First-principles data

When Ba2ScTiO6 (Fm-3m) (on the lattice of Ba2ScSnO6) is calculated with HISS, the theoretical energy band gap is 0.0 eV.

We ran r²SCAN with HSE06 band edges on B vacancy in MgB2C2 (Cmce) (site 8f at 0 0.09 0.22) (remark: further charges may be stable) and found that its number of unpaired electrons in the +3 charge state is 0.00, its number of unpaired electrons in the +2 charge state is 1, its number of unpaired electrons in the 0 charge state is 1, its number of unpaired electrons in the -1 charge state is 2, its number of unpaired electrons in the -2 charge state is 1 and its number of unpaired electrons in the -3 charge state is 0.00.

We ran r²SCAN+rVV10 on Ba5Cd2FSb5 (#63) and found that its ΔH_f is -1.5 eV per atom.

When the SrTiO3–K0.5Ag0.5Ta0.5Nb0.5O3 heterointerface on SrTiO3(001) is calculated with a dielectric-dependent hybrid + SOC (remark: this method failed a lab check: barrier for electrons), the CBO (K0.5Ag0.5Ta0.5Nb0.5O3 − SrTiO3) is -0.319 eV.

When Y3Fe4CmO12 (Pm) is calculated with r²SCAN+U shifted to the HSE06 gap, the direct absorption edge (α = 1 μm⁻¹) is 3.71 eV, the theoretical absorption onset relative to the band gap is 0.07 eV, the direct absorption edge (α = 10 μm⁻¹) is 3.93 eV, the direct absorption coefficient at 589 nm is 0.00 per μm and the ideal solar cell efficiency η (thickness L = 0.5 μm, direct absorption) is 0.6 %.

We ran DFT (r2SCAN) on AgPd7 (#225) and found that its largest local moment is 0.30 μB, its magnetisation μ_0M is 0.19 T, its magnitude of the spin polarisation P at the Fermi energy is 36 % and its lowest energy among non-FM spin configurations, referenced to FM is 5 meV per magnetic atom.

We ran r²SCAN+rVV10 on OTeV (#59) and found that its (ρλ)_max (worst transport axis) is 106 ×10⁻¹⁶ Ω m² and its transport spin polarisation is -23 %.

We ran r²SCAN+U on CaV2O5 (Pmmn) and found that its average linear thermal expansivity at room temperature is 9.9 10⁻⁶/K, its mean coefficient of linear thermal expansion from 300 to 1000 K is 11.3 10⁻⁶/K, its mean linear CTE at room temperature (full QHA) is 10.2 10⁻⁶/K, its thermodynamic Gruneisen parameter (300 K) is 0.84, its isochoric temperature derivative of pressure at room temperature is 2.0 MPa/K and its volumetric expansion from zero-point vibrations relative to the static lattice is 0.79 % of volume.

We ran DFT (r2SCAN) on a self-trapped hole in Ba4O10Ti3 (#42) and found that its E_ST is 0.42 eV, its height of the level above the top of the valence band is 1.23 eV and its lattice distortion energy is 0.81 eV.

When CaCu2La3 (#26) is calculated with DFT (r2SCAN), the density of electronic states at ε_F is 0.95 per eV per atom.

We ran DFT (r2SCAN) on SrTiO3 (strontium titanium oxide) (#11) and found that its lowest optical-branch frequency at the BZ center (negative for an imaginary mode) is 62.66 cm-1, its mean electronic dielectric constant ε_∞ is 3.350 and its static refractive index n(0) averaged over directions is 1.830. Experiment gives SrTiO3 (cubic perovskite, Pm-3m) an electronic permittivity of 5.1 (single crystal, ellipsometry). Experiment gives SrTiO3 (cubic, Pm-3m) a refractive index of 2.41 (298 K).

We ran an estimate of Ce³⁺'s light (r²SCAN+U ΔSCF and a learned potential's force constants, scaled to measurement) on AlBaLaO4 (#19) and found that its estimated E_em (Ce³⁺, 5d→4f) is 2.92 eV.